Mg7Sn (I4/mmm) / r2SCAN / formation energy: -0.06 eV per atom
RbPtGe2 (Cmcm) / r2SCAN / formation energy: -0.38 eV per atom
TiW2NiSi4 (Pm) / HSE06 / formation energy: -0.20 eV per atom
MgAg2In2 (Pmmn) / r2SCAN / formation energy: -0.13 eV per atom
Sr3NdO4 (Pm-3m) / r²SCAN+rVV10 / formation energy: -3.00 eV per atom
Ba2MgN6Ge6O6 (R-3) / HSE06 / formation energy: -1.08 eV per atom
PdSiTe (P213) / r2SCAN / formation energy: -0.25 eV per atom
HfNbTi2C4 (Cmmm) / r²SCAN+SOC / formation energy: -0.98 eV per atom
chalcopyrite AgFeSe2 (I-42d) / revTPSS / formation energy: -0.05 eV per atom
CaMgGe2P4 (I-4) / PET-MAD-S 1.6+D3(BJ) (machine-learned potential) / formation energy: -0.48 eV per atom
Cr2Te3 (P-31c) / r2SCAN / formation energy: -0.46 eV per atom
Ge5OSe4 (P21/c) / r²SCAN+rVV10 / formation energy: -0.41 eV per atom
Mg3Ag3Sn (P63/m) / r2SCAN / formation energy: -0.13 eV per atom
Sc6C2O (Pnnm) / r2SCAN / formation energy: -1.06 eV per atom
SrInPuCl6 (P-31c) / r²SCAN+rVV10 / formation energy: -2.23 eV per atom
ScCu2Au (I4/mmm) / r2SCAN / formation energy: -0.38 eV per atom
ordered Zn0.75Hg0.25S (Cmmm) / HSE06 / formation energy: -0.47 eV per atom
Sr2Mg5Zn4 (C2/m) / r2SCAN / formation energy: -0.10 eV per atom
MnFe2PtPd2 (P4mm) / HSE06 (remark: doubtful: it includes the strain energy of another functional's geometry) / formation energy: -0.43 eV per atom
Ag5Li (Pmmm) / AM05 (remark: doubtful: it includes the strain energy of another functional's geometry) / formation energy: -0.06 eV per atom
Sr2CoGe (R3m) / MACE-MPA-0 (machine-learned potential) / formation energy: -0.25 eV per atom
NaFeTaSe3 (P21/m) / r2SCAN / formation energy: -0.90 eV per atom
Mg4CoO5 (P-1) / r²SCAN+U / formation energy: -2.69 eV per atom
Cu2Au3In (Cmmm) / r2SCAN / formation energy: -0.08 eV per atom
ordered Hf0.5Ti0.5O2 (P-421m) / HSE06 (remark: doubtful: it includes the strain energy of another functional's geometry) / formation energy: -3.38 eV per atom [expt.: HfTiO4 (orthorhombic alpha-PbO2 type, disordered, Pbcn): formation enthalpy = -2034 kJ/mol, or -3.513 eV/atom (powder, 298 K, oxide-melt solution calorimetry with tabulated oxide enthalpies)]
BeZnP4 (P21/c) / r2SCAN / formation energy: -0.38 eV per atom
Ba2YTaO6 (C2/m) / vdW-DF-cx (remark: doubtful: it includes the strain energy of another functional's geometry) / formation energy: -3.60 eV per atom
Mg5Cu3 (Cmmm) / r2SCAN / formation energy: -0.01 eV per atom
Au4Ag3 (Immm) / SevenNet-l3i5 (machine-learned potential) / formation energy: -0.05 eV per atom
SiTe (Cmc21) / HSE06+D3 / formation energy: -0.02 eV per atom
NiAuZn (I4mm) / r2SCAN / formation energy: -0.11 eV per atom
alpha-Cd3P2 (P42/nmc) / vdW-DF2 / formation energy: -0.06 eV per atom [expt.: formation enthalpy = -120 kJ/mol (298 K, thermochemical tables)]